{"formula": "I12Mg5V", "sg": "C2/m, No. 12", "xc": "r2SCAN+U+rVV10", "calculated band gap [eV]": 3.14}
{"formula": "Al4CO2S2", "sg": "Cmc21, No. 36", "xc": "DFT-PBEsol", "energy of formation [eV per atom]": -1.42}
{"formula": "NaS2", "sg": "I-42d", "case": "self-trapped hole", "xc": "DFT-r2SCAN", "trapping energy [eV]": 0.40, "level above valence band [eV]": 1.07, "distortion energy [eV]": 0.67, "hopping barrier [eV]": 0.16}
{"formula": "In2S6Zn3", "sg": "P3m1, No. 156", "xc": "r2SCAN+rVV10", "volume [Å³ per atom]": 21.3, "observed": "volume = 22.29 Å³/atom (diffraction)"}
{"formula": "LaNiO4Sr", "sg": "I4mm, No. 107", "xc": "r2SCAN+U", "energy of formation [eV per atom]": -2.67}
{"formula": "BiS4Tl2Y", "sg": "P2/m, No. 10", "xc": "r2SCAN+rVV10", "volume [Å³ per atom]": 26.3}
{"formula": "AsSb3Te6", "sg": "P21/m, No. 11", "xc": "r2SCAN + spin-orbit coupling", "remark": "The undoped crystal's own electrons and holes change the coefficient by 10 μV/K or more up to 10¹⁹ per cm³ at 300 K, up to 10²⁰ at 600 K and up to 10²⁰ at 900 K, and the second set's often at heavier doping and lower temperature too. Those values, of which some even have their sign reversed, hang on the gap, and on giving electrons and holes the same relaxation time. r2SCAN usually makes a gap too narrow. HSE06 gives these bands a gap of 0.28 eV", "undoped conductivity over relaxation time (best conducting, 300 K) [×10¹⁸ per Ω m s]": 0.40, "undoped conductivity over relaxation time (best conducting, 600 K) [×10¹⁸ per Ω m s]": 3.2, "undoped conductivity over relaxation time (best conducting, 900 K) [×10¹⁸ per Ω m s]": 7.2, "undoped conductivity over relaxation time (second, 300 K) [×10¹⁸ per Ω m s]": 0.22, "undoped conductivity over relaxation time (second, 600 K) [×10¹⁸ per Ω m s]": 1.5, "undoped conductivity over relaxation time (second, 900 K) [×10¹⁸ per Ω m s]": 3.0}
{"formula": "BPt6Y2", "sg": "P-3m1, No. 164", "xc": "DFT-r2SCAN", "reflectance (450 nm) [%]": 53, "reflectance (550 nm) [%]": 49, "reflectance (633 nm) [%]": 53, "reflectance (650 nm) [%]": 53}
{"formula": "zinc-blende GaP", "case": "diffusion of interstitial Au, 1- charge state", "xc": "CCSD(T) embedded in RPA+", "remark": "HSE06's gap at that k-point is only 0.35 eV in one structure, and the RPA is unsure at small gaps; HSE06's own value at that k-point differs by 0.38 eV from that with the cell's usual sampling, so the defect's levels disperse or its state differs; The region's orbitals weren't clearly set apart from the rest in both structures, so the two regions may not be alike", "migration barrier (in all three dimensions) [eV]": 1.11}
{"formula": "trigonal AgMgGaF6", "sg": "P-31c, no. 163", "case": "Pr incorporated on the Ag sublattice, growth conditions most conducive to defect formation", "xc": "r2SCAN with HSE06 band edges", "remark": "further charges may be stable", "formation energy with Fermi level at valence band top (charge +2) [eV]": -1.09}
{"formula": "La3N2Zn", "sg": "P63/mmc, No. 194", "xc": "DFT-r2SCAN", "density [g/cm³]": 6.39, "energy above competing phases [meV/atom]": 100, "cohesive energy [eV/atom]": 4.85, "states at Fermi level [per eV per atom]": 0.35}
{"formula": "PRhS", "sg": "P213, No. 198", "case": "absolute temperature 300 K", "xc": "DFT-r2SCAN", "median free path (heat carriers) [nm]": 200, "median speed (heat carriers) [km/s]": 3.9, "median lifetime (heat carriers) [ps]": 39}
{"formula": "BaO18V13", "sg": "R-3, No. 148", "case": "(3-1-21)-oriented surface", "xc": "DFT-r2SCAN", "surface ionization energy [eV]": 3.19}
{"formula": "B2S3", "sg": "Cmc21", "case": "+1% uniaxial strain along [100]", "xc": "r2SCAN+D3(BJ)", "static permittivity": 8.0}
{"formula": "Se4SnSr2", "sg": "Ama2, No. 40", "xc": "r2SCAN+rVV10", "mean Bader charge (Sr) [e]": 1.54, "mean Bader charge (Sn) [e]": 1.24, "mean Bader charge (Se) [e]": -1.08}
{"formula": "Co3Ga2La", "sg": "P6/mmm, No. 191", "xc": "DFT-r2SCAN", "states at the Fermi level [per eV per atom]": 0.71}